Computed values

orthorhombic Zr2GeAs3 (Pmc2_1, #26) / r2SCAN / volume: 19.0 Å3/atom
tetragonal KNa2MgP (P4/nmm, #129) / r²SCAN+rVV10 / volume: 29.8 Å3/atom
trigonal Pb2CdTe3 (P-3m1, #164) / LDA / volume: 30.0 Å3/atom
TiCoB3 (Imma) / r2SCAN / volume: 8.2 Å3/atom
tetragonal Pb4CI4 (I4/mmm, #139) / PBEsol / volume: 30.2 Å3/atom
tetragonal SrMgBi2 (P4/nmm, #129) / r2SCAN / volume: 32.2 Å3/atom
CoO(OH) (Pmn21) / r²SCAN+U / volume: 6.8 Å3/atom [observed: CoO(OH) (P63/mmc): volume 7.77 Å³/atom (diffraction)]
CuAl2-type AgIn2, at 4 GPa / r2SCAN / volume: 21.2 Å3/atom [observed: AgIn2 (I4/mcm) at ambient pressure: volume 22.17 Å³/atom (diffraction)]